formula	symmetry	system	experiment	method	remark	result
Ba7Ru4O15Cl2	R-3m, #166	-	-	HSE06	-	calculated VBM–CBM gap 0.4 eV
Sr2FeF7 (strontium iron fluoride)	P2_1/c, #14	-	-	r2SCAN+U	-	mean Bader atomic volume of strontium 15.7 Å³; mean Bader atomic volume of iron 7.5 Å³; mean Bader atomic volume of fluorine 13.4 Å³
HfMoCr4	F-43m	-	-	r²SCAN	-	real dielectric function ε_1(633 nm) 7.6; imaginary part of the dielectric constant at a wavelength of 633 nm 49
ZnGaAl2	R-3m	-	-	r2SCAN+rVV10	-	volume 16 Å3/atom
In5P3As2	C2, #5	(100) slab, 14.1-Å-thick slab	-	PBEsol	-	surface energy σ 0.8 J/m^2
Hf6O (hafnium oxide)	R-3, #148	-	-	r²SCAN	-	mean Bader atomic volume of hafnium 21.0 Å³; mean Bader atomic volume of oxygen 10.1 Å³
Ca2RuO4	I4/mmm	-	Ca2RuO4 (orthorhombic S-Pbca layered perovskite): Debye temperature 400 K (single crystal, calorimetric, relaxation calorimetry)	r²SCAN	metallic, and in good metals electrons carry most of the heat	Pugh's ductility index (B/G) 2.08; longitudinal sound velocity 7.56 km s⁻¹; sound velocity v_T (shear mode) 4.09 km s⁻¹; mean sound speed 4.57 km s⁻¹; Debye characteristic temperature 584 K; amorphous limit of the lattice thermal conductivity 1.6 W/m-K
Ti-V-Ir compound Ti2VIr	P4_2/mmc, #131	-	-	r²SCAN	-	absolute value of eQV_zz/h at the vanadium nucleus 1.93 MHz; max. NQR freq. (V) 0.414 MHz